DFT results

* VFe<sub>2</sub>Pt<sub>6</sub> (Fmmm): r2SCAN Fe–Pt nearest-neighbor distance 2.63 angstrom, V–Pt nearest-neighbor distance 2.65 angstrom
* Sc<sub>5</sub>PSe<sub>5</sub> (C2/m): r2SCAN K<sub>0</sub> 77 GPa
* C<sub>13</sub>H<sub>20</sub>ClGaN<sub>2</sub>O<sub>2</sub> (P-1): r2SCAN+rVV10 H–C nearest-neighbor distance 1.08 angstrom, C–O nearest-neighbor distance 1.29 angstrom, N–C nearest-neighbor distance 1.32 angstrom, Ga–O nearest-neighbor distance 1.89 angstrom, Ga–Cl nearest-neighbor distance 2.24 angstrom
* C<sub>17</sub>H<sub>15</sub>ClO<sub>5</sub> (P-1): r2SCAN+rVV10 principal EFG component V<sub>zz</sub> at the Cl site 34.3 ×10²¹ V/m², η of the EFG at Cl 0.18, Cl quadrupolar coupling magnitude 67.8 MHz, highest pure quadrupole resonance frequency of chlorine 34.1 MHz
* Ga<sub>2</sub>B<sub>2</sub>N<sub>3</sub>As (P3m1): r2SCAN+rVV10 volume per atom 12.7 Å3/atom
* CsGaSiO4 (P63): r2SCAN E_above_hull 27 meV/atom, cohesive energy per atom 5.33 eV/atom, density 4.23 g/cm³
* Ni<sub>5</sub>Sn (C2/m): r2SCAN volume per atom 11.9 Å3/atom
* anatase (titanium dioxide), neutral oxygen vacancy (VO), 30-atom supercell: WC calculated widest band gap in the vicinity of the Fermi level 2.227 eV, calculated energy of the lowest unoccupied state relative to the highest occupied state 0.000 eV [experiment: undoped TiO2 (anatase, I41/amd): band gap = 3.2 eV]
* Co<sub>3</sub>NiGa<sub>2</sub> (P-3m1): PET-OMat-S (machine-learned potential) lowest zone-centre optic mode frequency (negative when imaginary) 128.6 cm-1
* Ba<sub>3</sub>Ta<sub>2</sub>S<sub>8</sub> (P2/m): r2SCAN+rVV10 E_above_hull 0.0 meV/atom, cohesive energy per atom 5.52 eV/atom, density 5.25 g/cm³, ΔE<sub>f</sub> with SOC -1.833 eV/atom
* CaGe2NbO7 (C2): r2SCAN conduction-band effective mass 5.90 m_e
* SrIn6Sn2 (P-3m1): r2SCAN principal EFG component V<sub>zz</sub> at the Sr site -2.03 ×10²¹ V/m², η of the EFG at Sr 0.00, Sr quadrupolar coupling magnitude 15.0 MHz, highest pure quadrupole resonance frequency of strontium 2.50 MHz, principal EFG component V<sub>zz</sub> at the Sn site -5.26 ×10²¹ V/m², η of the EFG at Sn 0.00
* ZnSeF (C2): r2SCAN conduction-band effective mass along c 0.19 m_e, m<sub>e</sub>* (⊥ bc) 2.0 m_e, electron effective mass along b 2.5 m_e
* CoRhSi (P4/nmm): r2SCAN fractional change in magnetic moment per fractional change in volume 1.24, modulus of hydrostatic compression 217 GPa
* C6H11O5N (P1): r2SCAN+rVV10 shear modulus of elasticity 10.8 GPa, Young's modulus E 28.3 GPa, Poisson's ratio ν 0.30, density 1.63 g/cm³, modulus of hydrostatic compression 22.6 GPa, universal anisotropy index (5G_V/G<sub>R</sub> + K<sub>V</sub>/K<sub>R</sub> − 6) 0.94
* BaAgNpSe3 (Cmcm): r2SCAN+rVV10 magnetic moment at the Np site 3.75 μ_B
* ordered Rb<sub>1.5</sub>K<sub>0.5</sub>O<sub>3</sub> (C2/c): r2SCAN N_2p(E<sub>F</sub>) of O in states/(eV·O atom) 0.88
* Bi<sub>2</sub>Hg<sub>3</sub>S<sub>2</sub>Cl<sub>8</sub> (C2/m), free carriers (electrons): r2SCAN + spin-orbit coupling Seebeck coefficient at 600 K and a carrier concentration of 1e+18 cm⁻³ -694 uV/K, Seebeck coefficient at 600 K and a carrier concentration of 1e+19 cm⁻³ -496 uV/K, Seebeck coefficient at 600 K and a carrier concentration of 1e+20 cm⁻³ -298 uV/K, Seebeck coefficient at 600 K and a carrier concentration of 1e+21 cm⁻³ -97 uV/K
* Ca<sub>2</sub>Ga<sub>2</sub>Sn (Cmmm): r2SCAN n(Sn 5p) per atom summed over filled states 3.4, normalized first moment of the occupied Sn 5p projected density of states about E<sub>F</sub> -2.08 eV
* Sr<sub>2</sub>Ir<sub>3</sub>AgSb<sub>4</sub> (P-4m2): r2SCAN DOS(E<sub>F</sub>) 0.48 per eV per atom
* Ba<sub>2</sub>SrIn<sub>3</sub> (Cmmm): r2SCAN imaginary dielectric function ε<sub>2</sub> (interband only) at 3 eV 4.4, imaginary dielectric function ε<sub>2</sub> (interband only) at 5 eV 3.7
* Zn<sub>2</sub>HfO<sub>4</sub> (Fd-3m): PET-MAD-S 1.6 (machine-learned potential) lowest zone-centre optic mode frequency (negative when imaginary) 112.6 cm-1, isotropic average of the lattice thermal conductivity tensor at 300 K 8.210 W/(m K), direction-averaged lattice contribution to the thermal conductivity at 300 K with every element isotopically pure 8.271 W/(m K)
* Y4MgZn3 (Pmmm): r2SCAN plasma frequency ω<sub>p</sub> 3.68 eV, Fermi velocity v<sub>F</sub> (rms) 3.65 ×10⁵ m/s, product of resistivity and mean free path 14.6 ×10⁻¹⁶ Ω m², plasma frequency along the direction where it is lowest 3.47 eV, max. plasma freq. 3.90 eV, ρ<sub>0λ</sub> along the best axis 13.3 ×10⁻¹⁶ Ω m²
* double perovskite Sr<sub>2</sub>CeIrO<sub>6</sub>: r2SCAN ⟨ω<sub>ph</sub>⟩ 282 cm-1, Debye characteristic temperature from the first moment of the phonon spectrum 541 K, maximum phonon gap width Δω<sub>max</sub> 93 cm-1, E<sub>ZPE</sub> 52.4 meV/atom, specific heat at constant volume at 298 K 0.345 J/(g K)